Experimentally, LaOF (R-3m) has a formation enthalpy of -1211 kJ/mol (powder, 298 K, oxide melt drop solution calorimetry). According to r2SCAN meta-GGA, cubic lanthanum oxide fluoride [F-43m] has a formation enthalpy of -4.11 eV/atom. At the r2SCAN meta-GGA level, Cs2SrNpO6 [Fm-3m] shows a formation enthalpy of -2.44 eV/atom. According to r2SCAN meta-GGA, Cs2KBiF6 [Fm-3m] has a formation enthalpy of -2.85 eV/atom. According to r2SCAN meta-GGA, KCuTeS3 [Cmcm] has a formation enthalpy of -0.45 eV/atom. According to HSE06 hybrid DFT, SrTa4O11 [P6322] has a formation enthalpy of -3.06 eV/atom. According to r2SCAN+rVV10, Ti5Ir6Cu [Immm] has a formation enthalpy of -0.84 eV/atom. According to r2SCAN meta-GGA, InGa3AsSb3 [R3m] has a formation enthalpy of -0.23 eV/atom. According to r2SCAN meta-GGA, BaMgGa4 [P6/mmm] has a formation enthalpy of -0.38 eV/atom. At the HSE06 hybrid DFT level, La2AgAuIn6 [P4mm] (2 + 2 superlattice) shows a formation enthalpy of -0.53 eV/atom. At the r2SCAN meta-GGA level, Y6Rh2Au [Immm] shows a formation enthalpy of -0.63 eV/atom. According to r2SCAN meta-GGA, Ir2TiIn [P4/mmm] has a formation enthalpy of -0.64 eV/atom. According to r2SCAN meta-GGA, CaYPt2Ga2 [P-3m1] has a formation enthalpy of -1.05 eV/atom. According to r2SCAN meta-GGA, Heusler DyPd2Sn has a formation enthalpy of -0.91 eV/atom. According to r2SCAN meta-GGA, Hf3CoN [Cmcm] has a formation enthalpy of -1.01 eV/atom. At the r2SCAN meta-GGA level, PmAg2PuO6 [R-3] shows a formation enthalpy of -2.04 eV/atom. Experimentally, La2Zr2O7 (Fd-3m) has a formation enthalpy of -4102 kJ/mol (powder, 298 K, high-temperature oxide melt drop solution calorimetry). At the SevenNet-0 (machine-learned potential) level, lanthanum zirconium oxide [P21] shows a formation enthalpy of -3.46 eV/atom. At the DFT (PBEsol) level, dithulium trisulfide [Ia-3] shows a formation enthalpy of -2.12 eV/atom. At the DFT (PBEsol) level, V8Ge [I4/mmm] shows a formation enthalpy of -0.12 eV/atom. According to r2SCAN meta-GGA, TiNbGeC [P-6m2] has a formation enthalpy of -0.77 eV/atom. Experimentally, HgO (Pnma) has a formation enthalpy of -90.8 kJ/mol (298 K). According to r2SCAN+rVV10, montroydite (HgO) [Pnma] has a formation enthalpy of -0.45 eV/atom. At the r2SCAN meta-GGA level, TiTaMo2 [P4/mmm] shows a formation enthalpy of -0.10 eV/atom. According to r2SCAN meta-GGA, HoOsB2 [Pnma] has a formation enthalpy of -0.66 eV/atom. At the r2SCAN meta-GGA level, Pb7C2 [P-1] shows a formation enthalpy of 0.04 eV/atom. According to r2SCAN+U, CuCo3O4 [C2/m] has a formation enthalpy of -1.11 eV/atom.